PBEsol predicts that Cd₃HgS₃Te (Pc, #7) has a formation energy of -0.46 eV atom⁻¹.
r2SCAN gives Y₃Ni₂Ag (P4/mmm, #123) an average volume per atom of 20.6 Å^3/atom.
r2SCAN+U+rVV10 gives Cs₄Bi₂CuCl₁₂ (C2/m, #12) a mean Cu spin magnetic moment including the spin polarization it induces of 1 μ_B.
r2SCAN gives Tl2TeI6 (P21/c) an average volume per atom of 42.4 Å^3/atom. When it is measured, the volume is 40.12 Å³/atom (diffraction).